Computed values

Compound	Space group	System	Theory	Remark	Result	experimental value
I-4 Ni3P(110) on Pm-3m Ti3AlC(100)	-	-	r²SCAN+rVV10	-	work of separation 3.99 J/m²; shortest distance across 1.94 Å; contact potential 0.482 eV	-
Er7Ni2Te2	Imm2	-	r²SCAN+rVV10	-	volume 25 Å³/atom	volume 25.26 Å³/atom (110 K, diffraction)
Li2PdTeO6	R3	-	DFT-r2SCAN	-	hole mass (in the ab plane) 4.1 m_e; hole mass (along c) 5.9 m_e	-
sinoite (disilicon dinitride oxide)	-	O-on-N antisite defect neighboring an O-on-N antisite defect (O_N–O_N)	DFT-HSE06	the host may rearrange around O_N–O_N(0)	metastable transition level above valence band (+1/0) 2.68 eV; metastable transition level below conduction band (+1/0) 3.92 eV	-
silicon boron zinc oxide glass (B/(Si+B+Zn) = 0.22, Zn/(Si+B+Zn) = 0.15)	-	-	r²SCAN+rVV10	a learned potential made the glass	harmonic heat capacity (500 K) 0.920 J/(g K); harmonic heat capacity (600 K) 0.982 J/(g K)	-
SrCuSb2O5	No. 2	-	DFT-r2SCAN	-	net moment 0.0 μB/atom	-
CdTiSiO5	C2/c	-	HSE06+D3	-	net moment 0.0 μB/atom	-
Li2Tl2NpSe4 (lithium thallium neptunium selenide)	No. 12	-	r²SCAN+rVV10	-	distance to the next valence band of its spin 0.00 eV	-